DFT results

r2SCAN shifted to the HSE06 gap gives orthorhombic Ca2Si a n∞ of 3.56, an electronic contribution to the dielectric constant of 12.7, a n at 589 nm of 4.56, a long-wavelength refractive-index anisotropy of 0.101, a 589 nm birefringence of 1.086 and a direct absorption onset at α = 1 μm⁻¹ of 1.11 eV. Experiment gives Ca2Si (Pnma) a refractive index of 3.53 (film, transmission and reflection spectra). r2SCAN+rVV10 shifted to the HSE06 gap gives Y4Bi2S9 [P-3c1, no. 165] a n∞ of 2.69, an electronic contribution to the dielectric constant of 7.22, a n at 589 nm of 2.94, a long-wavelength refractive-index anisotropy of 0.052, a 589 nm birefringence of 0.050 and an Abbe number of 7.9. r2SCAN shifted to the HSE06 gap + spin-orbit coupling gives BiAsO4 [Pmn21] a n∞ of 2.10, an electronic contribution to the dielectric constant of 4.40, a n at 589 nm of 2.18, a long-wavelength refractive-index anisotropy of 0.013, a 589 nm birefringence of 0.007 and an Abbe number of 18. Measurements on BiAsO4 (tetrarooseveltite, scheelite type, I41/a) find a refractive index of 2.2 (at 589 nm, mean index). r2SCAN shifted to the HSE06 gap predicts that Np2O2BrCl [P4mm] has a n∞ of 2.18, an electronic contribution to the dielectric constant of 4.75, a n at 589 nm of 2.29, a long-wavelength refractive-index anisotropy of 0.103, a 589 nm birefringence of 0.146 and a direct absorption onset at α = 1 μm⁻¹ of 2.76 eV. r2SCAN+rVV10 shifted to the HSE06 gap predicts that C6H2Br2ClF [P21/c, no. 14] has a n∞ of 1.85, an electronic contribution to the dielectric constant of 3.44, a n at 589 nm of 1.90, a long-wavelength refractive-index anisotropy of 0.359, a 589 nm birefringence of 0.399 and an Abbe number of 24. r2SCAN+rVV10 shifted to the HSE06 gap gives CsAgZnCl5 [C2/c, no. 15] a n∞ of 2.35, an electronic contribution to the dielectric constant of 5.53, a n at 589 nm of 1.57, a long-wavelength refractive-index anisotropy of 1.381, a 589 nm birefringence of 1.613 and a direct absorption onset at α = 1 μm⁻¹ of 1.41 eV. r2SCAN shifted to the HSE06 gap predicts that Cs2LiRhH6 [P-3m1] has a n∞ of 1.80, an electronic contribution to the dielectric constant of 3.23, a n at 589 nm of 1.84, a long-wavelength refractive-index anisotropy of 0.022, a 589 nm birefringence of 0.027 and an Abbe number of 26. r2SCAN shifted to the HSE06 gap gives GaMo4Se4S4 [F-43m, no. 216] a n∞ of 3.33, an electronic contribution to the dielectric constant of 11.1, a n at 589 nm of 3.77, a direct absorption onset at α = 1 μm⁻¹ of 1.00 eV, a calculated excess of the optical onset over the energy gap of 0.01 eV and a direct absorption onset at α = 10 μm⁻¹ of 1.25 eV. r2SCAN+rVV10 shifted to the HSE06 gap predicts that Cs3TbDy2Se6 [C2/m, no. 12] has a n∞ of 2.29, an electronic contribution to the dielectric constant of 5.23, a n at 589 nm of 2.43, a long-wavelength refractive-index anisotropy of 0.071, a 589 nm birefringence of 0.100 and an Abbe number of 11. r2SCAN shifted to the HSE06 gap gives LaYbO3 [Pnma, no. 62] a n∞ of 1.87, an electronic contribution to the dielectric constant of 3.50, a n at 589 nm of 1.89, a long-wavelength refractive-index anisotropy of 0.041, a 589 nm birefringence of 0.043 and an Abbe number of 66. r2SCAN+rVV10 shifted to the HSE06 gap predicts that HgAlCl4 [P-1, no. 2] has a n∞ of 1.87, an electronic contribution to the dielectric constant of 3.48, a n at 589 nm of 1.92, a long-wavelength refractive-index anisotropy of 0.214, a 589 nm birefringence of 0.275 and an Abbe number of 19. r2SCAN shifted to the HSE06 gap predicts that Na4SnGe2S6 [C2, no. 5] has a n∞ of 2.34, an electronic contribution to the dielectric constant of 5.49, a n at 589 nm of 2.54, a long-wavelength refractive-index anisotropy of 0.095, a 589 nm birefringence of 0.206 and an Abbe number of 6.8.